DFT results

PBEsol+DMFT at 600 K with a fixed double counting gives TiGeSi (Cmcm) (double counting: fixed, bands: pbesol, kelvin: 600) a magnetic-ion character at the poorer band edge in DMFT, set to 0 if gapless or if a wide band determines the gap of 0.00 % and an electronic heat capacity coefficient by DMFT of 2.4 mJ/(mol K²).
PBEsol+DMFT at 600 K with a fixed double counting predicts that Y2NiRh4B4 (Fmmm) has a magnetic-ion character at the poorer band edge in DMFT, set to 0 if gapless or if a wide band determines the gap of 0.00 % and an electronic heat capacity coefficient by DMFT of 11 mJ/(mol K²).
r²SCAN+DMFT at 600 K with a fixed double counting predicts that orthorhombic Be4CoNi3 (No. 65) (double counting: fixed, bands: r2scan, kelvin: 600) has a magnetic-ion character at the poorer band edge in DMFT, set to 0 if gapless or if a wide band determines the gap of 0.00 % and an electronic heat capacity coefficient by DMFT of 3.2 mJ/(mol K²).
In the lab, BNi4Y (P6/mmm) shows a Sommerfeld coefficient of 14.1 mJ/(mol K²) (at a low temperature, from the heat capacity). PBEsol+DMFT at 600 K with a fixed double counting gives hexagonal BNi4Y (No. 191) a magnetic-ion character at the poorer band edge in DMFT, set to 0 if gapless or if a wide band determines the gap of 0.00 % and an electronic heat capacity coefficient by DMFT of 6.24 mJ/(mol K²).
PBEsol+DMFT at 600 K with a fixed double counting gives Ti4Mn3Ga (Im-3m) (double counting: fixed, bands: pbesol, kelvin: 600) a magnetic-ion character at the poorer band edge in DMFT, set to 0 if gapless or if a wide band determines the gap of 0.00 % and an electronic heat capacity coefficient by DMFT of 26.4 mJ/(mol K²).
r²SCAN+DMFT at 600 K with a fixed double counting gives monoclinic Mn5NiSi6 (No. 4) (double counting: fixed, bands: r2scan, kelvin: 600) a magnetic-ion character at the poorer band edge in DMFT, set to 0 if gapless or if a wide band determines the gap of 0.00 % and an electronic heat capacity coefficient by DMFT of 48 mJ/(mol K²).
r²SCAN+DMFT at 600 K with a fixed double counting predicts that orthorhombic Co3RuY3 (No. 63) has a magnetic-ion character at the poorer band edge in DMFT, set to 0 if gapless or if a wide band determines the gap of 0.00 % and an electronic heat capacity coefficient by DMFT of 24.71 mJ/(mol K²).
PBEsol+DMFT at 600 K with a fixed double counting gives orthorhombic NiPt2 (No. 71) (double counting: fixed, bands: pbesol, kelvin: 600) a magnetic-ion character at the poorer band edge in DMFT, set to 0 if gapless or if a wide band determines the gap of 0.00 % and an electronic heat capacity coefficient by DMFT of 20.7 mJ/(mol K²).
r²SCAN+DMFT at 600 K with a fixed double counting gives cubic Be16Co3Fe4V (No. 215) (double counting: fixed, bands: r2scan, kelvin: 600) a magnetic-ion character at the poorer band edge in DMFT, set to 0 if gapless or if a wide band determines the gap of 0.00 % and an electronic heat capacity coefficient by DMFT of 72 mJ/(mol K²).
r²SCAN+DMFT at 600 K with a fixed double counting predicts that orthorhombic NbScSi (No. 62) (double counting: fixed, bands: r2scan, kelvin: 600) has a magnetic-ion character at the poorer band edge in DMFT, set to 0 if gapless or if a wide band determines the gap of 0.00 % and an electronic heat capacity coefficient by DMFT of 9.03 mJ/(mol K²).
PBEsol+DMFT at 600 K with a fixed double counting predicts that hexagonal C2Cr4GaIn (No. 187) (double counting: fixed, bands: pbesol, kelvin: 600) has a magnetic-ion character at the poorer band edge in DMFT, set to 0 if gapless or if a wide band determines the gap of 0.00 % and an electronic heat capacity coefficient by DMFT of 38.4 mJ/(mol K²).
r²SCAN+DMFT at 600 K with a fixed double counting gives CSiTi2 MAX phase a magnetic-ion character at the poorer band edge in DMFT, set to 0 if gapless or if a wide band determines the gap of 0.00 % and an electronic heat capacity coefficient by DMFT of 4.48 mJ/(mol K²).
PBEsol+DMFT at 600 K with a fixed double counting gives V8Co (I4/mmm) a magnetic-ion character at the poorer band edge in DMFT, set to 0 if gapless or if a wide band determines the gap of 0.00 % and an electronic heat capacity coefficient by DMFT of 33.12 mJ/(mol K²).
PBEsol+DMFT at 600 K with a fixed double counting gives V3C2 (Immm) a magnetic-ion character at the poorer band edge in DMFT, set to 0 if gapless or if a wide band determines the gap of 0.00 % and an electronic heat capacity coefficient by DMFT of 8.10 mJ/(mol K²).
r²SCAN+DMFT at 600 K with a fixed double counting gives trigonal Ni2Pd3 (No. 164) (double counting: fixed, bands: r2scan, kelvin: 600) a magnetic-ion character at the poorer band edge in DMFT, set to 0 if gapless or if a wide band determines the gap of 0.00 % and an electronic heat capacity coefficient by DMFT of 75.5 mJ/(mol K²).
r²SCAN+DMFT at 600 K with a fixed double counting predicts that orthorhombic P2Ti (No. 62) has a magnetic-ion character at the poorer band edge in DMFT, set to 0 if gapless or if a wide band determines the gap of 0.00 % and an electronic heat capacity coefficient by DMFT of 1.2 mJ/(mol K²).